First-principles data

GGA-PBEsol gives orthorhombic perovskite KNbO₃ (at 7.5 GPa) a mean atomic volume of 12 A^3/atom. As measured, KNbO3 (Amm2) at ambient pressure has a volume of 12.94 Å³/atom (diffraction).
r2SCAN+rVV10 shifted to the HSE06 gap gives CsAuBrCl₂ (space group I4/mmm) a real part of the refractive index at 589 nm with the electric field perpendicular to c of 1.85 and a c-axis refractive index at 589 nm of 2.15.
r²SCAN predicts that Th₂CTe (space group R3̄m) has a crystallographic density D_x of 10.02 g/cc, an energy above the convex hull of competing phases of -104 meV per atom, a cohesive energy of 6.43 eV per atom and a D(E_F) of 0.14 per eV per atom.
r²SCAN gives Ba₂Ag₅In₃ (space group Ibam) a worst-axis ρ_0λ of 33.9 ×10⁻¹⁶ Ω m².
r2SCAN with HSE06 band edges gives P vacancy in MnP4 (space group Cc) (site 4a at 0.29 0.06 0.52) (remark: further charges may be stable) a zero-phonon line (ZPL) for hole capture at q = -1 of 1.01 eV, a lattice reorganization energy λ (h⁺ capture, initial q = -1) of 0.11 eV, an average phonon energy for hole capture in charge state -1 of 36 meV, a lower bound on the Huang–Rhys factor S for hole capture in charge state -1 of 3.0, a classical hole capture barrier (q = -1) of 1.89 eV and a PL band maximum ħω_max for radiative capture of a VBM hole in charge state -1 of 0.90 eV.
r2SCAN+rVV10 gives SbOF₃ (space group Immm) an electric field gradient (EFG) V_zz at antimony nuclei of 33.5 ×10²¹ V/m², an asymmetry parameter of the electric field gradient at Sb of 0.15, a magnitude of e²qQ/h at the Sb site of 440 MHz, a position of the highest-frequency peak in the antimony NQR spectrum of 131 MHz, an electric field gradient (EFG) V_zz at oxygen nuclei of 18.3 ×10²¹ V/m² and an asymmetry parameter of the electric field gradient at O of 0.20.
r²SCAN predicts that BaSrAg2Zn2 (space group P-3m1) has a calculated band gap of 0.0 eV.
r2SCAN+rVV10 with HSE06 band edges gives the point defect F(Se) in TeSe (space group P1) (site 1a at 0.5 0.23 0.68) an emission linewidth at room temperature for hole capture by the -1 charge state of 0.21 eV.